According to r2SCAN, Pd₂Ti [I4/mmm, No. 139] (uniaxially strained by -3% along [001], zero transverse strain) has a density of states within about 0.2 eV of the Fermi level of 0.629 states/eV per atom, a mean Fermi velocity of 3.367 10⁵ m/s, an energy relative to the unstrained cell of 11.16 meV/atom and a uniaxial stress, positive in tension of -8.324 GPa. According to HSE06+SOC, PtSiSb [Pbca, No. 61] has a undoped conductivity over relaxation time (300 K) of 0.0016 ×10¹⁸ per Ω m s, a undoped conductivity over relaxation time (600 K) of 0.20 ×10¹⁸ per Ω m s and a undoped conductivity over relaxation time (900 K) of 1.3 ×10¹⁸ per Ω m s. According to PET-OMat-S (machine-learned potential), Ti6RhTe2 [P-62m] has a shear modulus (Hill average) of 41.65 GPa, a Young's modulus (Hill average) of 111.2 GPa, an elastic constant C11 of 169.6 GPa, an elastic constant C12 of 87.56 GPa, an elastic constant C13 of 92.08 GPa and an elastic constant C33 of 136.8 GPa. At the PBEsol level, Zn₄Cd₂S₃Se₃ [P3m1, No. 156] (biaxially strained by +0.5% in the (101̄0) plane) shows an energy relative to the unstrained cell of 0.379 meV/atom and a mean in-plane stress, positive in tension of 0.541 GPa. At the r²SCAN+rVV10 level, Pb2Bi2O4Te [I4/mmm] shows a computed band gap of 0.2 eV. At the r²SCAN+U level, CrPaP₂O₈ [C2/m, No. 12] shows a mean electron mass of 45.00 electron masses. According to r²SCAN+rVV10, R-3m PdCoO2(01-12) on P63/mmc Tb(0001) has a work of separation of 4.78 J/m², a shortest distance across of 2.14 Å and a contact potential of 1.63 eV. According to r2SCAN, Ir₂BaSi₉(111) surface [C2/c, No. 15] (BaSi termination above 4 Si) has an outer atoms move out from slab middle (Ba) of 0.17 Å and an outer atoms move out from slab middle (Si) of -0.77 Å. At the r2SCAN level, Ga₂Zn₄Mg [P1̄, No. 2] shows a nearest neighbours (Zn–Zn) of 2.55 Å, a nearest neighbours (Zn–Ga) of 2.56 Å and a nearest neighbours (Mg–Ga) of 2.69 Å. According to r²SCAN+rVV10, Sc₃NaBr₈ [Cmc2₁, No. 36] has a mean Bader basin volume (Na) of 9.1 Å³, a mean Bader basin volume (Sc) of 11.7 Å³ and a mean Bader basin volume (Br) of 36.4 Å³. According to r2SCAN, HfN [P63/mmc] has a computed band gap of 0.0 eV. When HfN (Fm-3m) is measured, the band gap is 0 eV (a metal, no gap). At the r²SCAN+rVV10 level, La8Sb5Se [I-4] shows a states at Fermi level with spin-orbit coupling of 1.10 per eV per atom. According to r2SCAN, UCa₂S₄ [Pbam, No. 55] has a sizes of spin moments (with spin-orbit coupling, U) of 1.78 μB and a net spin moment (with spin-orbit coupling) of 1.89 μB per formula unit. At the r2SCAN level, Bi₂₅O₃₈ [P1, No. 1] shows an electron mass (at 9° from [1−10]) of 13 m_e and an electron mass (at 10° from [110]) of 41 m_e. At the r2SCAN level, ScNiIr2 [P4/mmm] shows an electrons per atom (filled shells, Sc 3d) of 2.0, a band centre from the Fermi level (filled shells, Sc 3d) of -2.82 eV, an electrons per atom (filled shells, Ni 3d) of 8.8, a band centre from the Fermi level (filled shells, Ni 3d) of -1.85 eV, an electrons per atom (filled shells, Ir 5d) of 8.0 and a band centre from the Fermi level (filled shells, Ir 5d) of -2.94 eV. At the PBEsol level, Hg₂Mg₂Sr [I4/mmm, No. 139] shows a density of states within about 0.2 eV of the Fermi level of 0.538 states/eV per atom, an elastic constant C11 of 35.79 GPa, an elastic constant C12 of 46.14 GPa, an elastic constant C13 of 38.74 GPa, an elastic constant C33 of 64.98 GPa and an elastic constant C44 of 20.76 GPa.